Computed values

r2SCAN+rVV10 run on GdSe2Tl (space group R-3m) finished: formation energy = -1.57 eV per atom
RPA@r2SCAN run on Mg3AlN3 (space group P4/mmm) finished: formation energy = -0.65 eV per atom
DFT (r2SCAN) run on Br4O3Pr4 (space group Pmm2) finished: formation energy = -2.85 eV per atom
DFT (PBEsol) run on CuAu2Zn3 (space group P4/mmm) finished: formation energy = -0.18 eV per atom
DFT (r2SCAN) run on Al3Au4 (space group Im-3m) finished: formation energy = -0.32 eV per atom
DFT (r2SCAN) run on B36Sc17V (space group R-3m) finished: formation energy = -0.90 eV per atom
r2SCAN+rVV10 run on C5H5Br2N3 (space group Pbcn) finished: formation energy = -0.08 eV per atom
DFT (PBEsol) run on NbNiPd (space group I4mm) finished: formation energy = -0.31 eV per atom
DFT (LDA) run on wurtzite MgTe (space group P6_3mc) finished: formation energy = -0.84 eV per atom [experimental value: formation enthalpy -208 kJ/mol (powder, tabulated experimental enthalpy)]
DFT (PBEsol) run on Rh2SiSn3 (space group Fmm2) finished: formation energy = -0.39 eV per atom
DFT (PBEsol) run on BiCdIn3 (space group P2_1/m) finished: formation energy = 0.03 eV per atom
r2SCAN+rVV10 run on Ge2Sc2Te5 (space group P1) finished: formation energy = -0.81 eV per atom
r2SCAN+rVV10 run on GeO8SnZr2 (space group I-4) finished: formation energy = -2.84 eV per atom
DFT (r2SCAN) run on I2Mg5O12 (space group P1) finished: formation energy = -1.75 eV per atom
DFT (r2SCAN) run on β-Ge2Mo finished: formation energy = -0.10 eV per atom
DFT (r2SCAN) run on AgInSe2 (space group R-3m) finished: formation energy = -0.47 eV per atom [experimental value: AgInSe2 (I-42d): formation enthalpy -0.6265 eV/atom]